Calculations on C13H4F5N [No. 2] with r2SCAN+rVV10 yield an electron mass (at 8° from b) of 1.8 m_e, an electron mass (at 17° from c) of 6.1 m_e and an electron mass (at 4° from the normal to the bc plane) of 22 m_e.
With WC, we obtain for NiCuP [No. 216] an energy of formation of -0.28 eV per atom.
With r2SCAN, we obtain for Zn3Cu2Pd2 [No. 12] a permittivity at 633 nm (ε1) of -13 and a permittivity at 633 nm (ε2) of 10.
Calculations on RhK2Br2Cl4 [No. 139] with r2SCAN+rVV10 yield a states at the Fermi level per eV per atom of its element (Rh 4d) of 2.03, a states at the Fermi level per eV per atom of its element (Br 4p) of 0.72 and a states at the Fermi level per eV per atom of its element (Cl 3p) of 0.31.
In experiments on CrCl3 (R-3), the ordered moment is 2.86 μB (for Cr, at 5.5 K, by neutron diffraction, on a single crystal). With LDA+U+SOC, we obtain for CrCl3 [R-3c] a largest spin moment on one atom of 3.000 μB and a largest orbital moment on one atom, in size of 0.034 μB.
Calculations on Cr4Se3S3 [R3] (at 600 K) with r2SCAN yield a lattice thermal conductivity of 4.4 W/(m K), an isotopically pure lattice thermal conductivity of 4.4 W/(m K), a lattice thermal conductivity in 100 nm grains of 3.1 W/(m K), a lattice thermal diffusivity of 2.0 mm²/s, an isochoric heat capacity of 2.16 MJ/(m³ K) and a heat capacity weighted anharmonic linewidth percent of frequency of 1.5.
Calculations on Ga6Mg22Sr [No. 225] with r2SCAN yield an electrons per atom (filled shells, Ga 4s) of 1.7, a band centre from the Fermi level (filled shells, Ga 4s) of -6.53 eV, an electrons per atom (filled shells, Ga 4p) of 4.0 and a band centre from the Fermi level (filled shells, Ga 4p) of -2.35 eV.
Calculations on Ir3Zr2Sc [No. 164] with r2SCAN yield a volume of 17.5 Å³ per atom.